* SnGe9Si6 (P3m1, trigonal): GGA-PBE unit-cell edge length a 4.024 angstrom, unit cell dimension c 26.45 angstrom, volumetric mass density 4.213 g cm⁻³, average nearest-neighbor distance ⟨dNN⟩ 2.450 angstrom, shortest center-to-vertex distance in the Sn coordination polyhedron 2.570 angstrom, maximum first-shell bond length around tin 2.627 angstrom
* Rh2SbTe2 (C2/m, monoclinic): r2SCAN+rVV10 formation enthalpy -0.5 eV/atom
* KLaCdAs2 (Cmc21, orthorhombic): r²SCAN ε∞ 9.86
* γ-MgAgSb, pressure: 6 GPa: PET-OMAD-S (machine-learned potential) atomic volume 21 Å^3/atom; vs experimental value: MgAgSb (I-4c2) at ambient pressure: volume = 22.27 Å³/atom (diffraction)
* CsCl-type RuAl, pressure: 12 GPa: MS2 electronic DOS in a window of about ±0.2 eV centered on the Fermi energy 0.720 states/eV per atom, mean Fermi velocity ⟨vF⟩ 5.970 10⁵ m/s
* Cs2TlTaS4 (Cmc21, orthorhombic): r2SCAN+rVV10 magnetization M 0.0 μ_B/atom
* Fe3GaN (R-3m, rhombohedral): r²SCAN current spin polarization 0.0 %, smallest principal value of the plasma frequency tensor 0.75 eV, free-carrier plasma frequency along the direction where it is highest 1.64 eV, ρλ 61.9 10⁻¹⁶ Ω m², best-axis resistivity scaling figure of merit ρ0 × λ 46.8 10⁻¹⁶ Ω m², (ρλ)_max (worst axis) 173.5 10⁻¹⁶ Ω m²
* K16Si7O12 (P-43n, cubic): r²SCAN calculated Kane energy EP of the lowest direct interband transition 0.34 eV
* LiSrBi (F-43m): r2SCAN+rVV10 shear modulus G 8.3 GPa, Young's modulus (Y) 22.6 GPa
* MgP2H4 (P-4m2): r²SCAN atomic volume 18 Å^3/atom
* K2PdCl4 (P4/mmm, tetragonal): rev-vdW-DF2 atomic volume 29 Å^3/atom; vs experimental value: volume = 28.77 Å³/atom (diffraction)
* γ-TiAl (P4/mmm, tetragonal), +1.5% isotropic strain within the (001) plane: revPBE min. optical phonon freq. at Γ (imag. as negative) 262.0 cm^-1
* RhSn2 (I4/mcm, tetragonal): r²SCAN bulk elastic modulus 123 GPa
* VMoAs2 (P63/mmc, hexagonal): r²SCAN volumetric mass density 7.60 g cm⁻³, decomposition energy ΔEd (compound minus competing phases) 34 meV atom⁻¹, cohesive energy Ec 4.46 eV/atom, N(EF) 0.64 per eV per atom
* HfZrTi2N4 (P4mm, tetragonal): r2SCAN+SOC electronic DOS in a window of about ±0.2 eV centered on the Fermi energy 0.389 states/eV per atom
* AgNCO (R3m): GGA-PBEsol min. optical phonon freq. at Γ (imag. as negative) 52.83 cm^-1
* cubic BN, uniaxial [110] strain of -3%: GGA-PBEsol volumetric mass density 3.596 g cm⁻³, average nearest-neighbor distance ⟨dNN⟩ 1.537 angstrom, shortest center-to-vertex distance in the N coordination polyhedron 1.537 angstrom, maximum first-shell bond length around nitrogen 1.563 angstrom, average strain perpendicular to the loading direction 0.328 %; vs experimental value: unstrained BN (cubic (zincblende), F-43m): density = 3.5 g/cm³ (X-ray lattice constant)
* antifluorite Li2Te: GGA-PBEsol calculated Eg^dir 3.122 eV
* MgZnNF (Imma, orthorhombic): HSE magnetization M 0.0 μ_B/atom
* RbGeIO6 (P312, trigonal): HSE calculated smallest valence-to-conduction band separation at the same k-point 4.78 eV
* Zn(SeCN)2 (I-4): r²SCAN volumetric mass density 2.99 g cm⁻³, decomposition energy ΔEd (compound minus competing phases) 357 meV atom⁻¹, cohesive energy Ec 4.36 eV/atom
* beta-SiC, pressure: 2 GPa: GGA-PBEsol calculated Eg^dir 4.468 eV; vs experimental value: SiC (3C, F-43m) at ambient pressure: smallest direct gap = 6.0 eV (298 K)
* Mo (Im-3m), +1.6% biaxial strain in the (001) plane: spline MEAM (force field) E_strained − E_unstrained 11.79 meV atom⁻¹, average in-plane stress (σxx + σyy)/2 (tensile > 0) 7.339 GPa
* SbSeCl (C2/m, monoclinic): r2SCAN+D4 magnetization M 0.0 μ_B/atom